Simulation summary

rVV10 gives a neutral interstitial copper atom in monoclinic tin dichloride in C2/m, No. 12 (simulation box of 27 atoms) a calculated largest energy gap near the Fermi level of 0.769 eV and a calculated ε(lowest unoccupied) − ε(highest occupied) of 0.033 eV. Measurements on undoped SnCl2 (Pnma) find a band gap of 3.9 eV (300 K, diffuse reflectance).
r²SCAN+rVV10 predicts that hydrogen on the oxygen site (site 2 of 2) in a sheet of molybdenum dioxydichloride (1 out of 8) (remark: doubtful) has a calculated largest energy gap near the Fermi level of 1.563 eV.
hybrid DFT (HSE06) predicts that selenium on the nitrogen site (site 1 of 7) in monoclinic Al8N7P in Cm, No. 8 (1 out of 14) has a calculated largest energy gap near the Fermi level of 0.424 eV and a calculated ε(lowest unoccupied) − ε(highest occupied) of 0.000 eV.
SOGGA11 predicts that Sb substituting for Se (site 3 of 3) in Si2SSe3 in Cm (1 in 18) (remark: doubtful) has a calculated largest energy gap near the Fermi level of 1.548 eV.
SCAN predicts that lead on the copper site in trigonal BaCu2GeSe4 in P3121, No. 152 (1 out of 6) has a calculated largest energy gap near the Fermi level of 0.412 eV and a calculated ε(lowest unoccupied) − ε(highest occupied) of 0.000 eV. In the lab, undoped BaCu2GeSe4 (P3121) shows a band gap of 1.88 eV (powder).
hybrid DFT (HSE06) predicts that gold on the silver site in rhombohedral Ag3TaSSe3 in R3m, No. 160 (1 out of 12) has a calculated largest energy gap near the Fermi level of 2.294 eV and a calculated ε(lowest unoccupied) − ε(highest occupied) of 2.294 eV.
TASK gives mercury on the boron site (site 3 of 3) in orthorhombic BeB2C2 in Pmmn, No. 59 (1 out of 16) (remark: doubtful: the moment doesn't fit the electron count, so bands are partly filled on this k-mesh) a calculated largest energy gap near the Fermi level of 0.499 eV and a calculated ε(lowest unoccupied) − ε(highest occupied) of 0.000 eV.
hybrid DFT (HSE06) gives rhombohedral KLi6BiO6 in R-3m, No. 166 (remark: doubtful) a calculated largest energy gap near the Fermi level of 3.203 eV.
N12-SX gives rhombohedral LiRuBi2O6 in R3, No. 146 (remark: not the ground state) a calculated largest energy gap near the Fermi level of 1.410 eV, a calculated ε(lowest unoccupied) − ε(highest occupied) of 1.410 eV and a maximum site-projected spin moment of 2.010 Bohr magnetons.
SCAN+rVV10 gives hafnium on the molybdenum site in wolframite-type nickel(II) molybdate (1 out of 4) (remark: not the ground state) a calculated largest energy gap near the Fermi level of 0.394 eV and a calculated ε(lowest unoccupied) − ε(highest occupied) of 0.000 eV. Experimentally, undoped NiMoO4 (P2/c) has a band gap of 1.7 eV (polycrystal, 295 K, optical reflectance edge).
hybrid DFT (HSE06) predicts that platinum on the bismuth site in paraguanajuatite (bismuth triselenide) (1 out of 14) (remark: doubtful: a missing or small moment may come from starting with too little spin, or none) has a calculated largest energy gap near the Fermi level of 0.840 eV and a calculated ε(lowest unoccupied) − ε(highest occupied) of 0.000 eV. In the lab, undoped Bi2Se3 (R-3m) shows a band gap of 0.29 eV.
hybrid DFT (HSE06) predicts that palladium on the silver site in chalcopyrite silver gallium diselenide in I-42d, No. 122 (1 out of 10) has a calculated largest energy gap near the Fermi level of 1.308 eV, a calculated ε(lowest unoccupied) − ε(highest occupied) of 1.308 eV, a net μ_spin per cell of 1 Bohr magnetons and a maximum site-projected spin moment of 0.629 Bohr magnetons. Measurements on undoped AgGaSe2 (I-42d) find a band gap of 1.83 eV.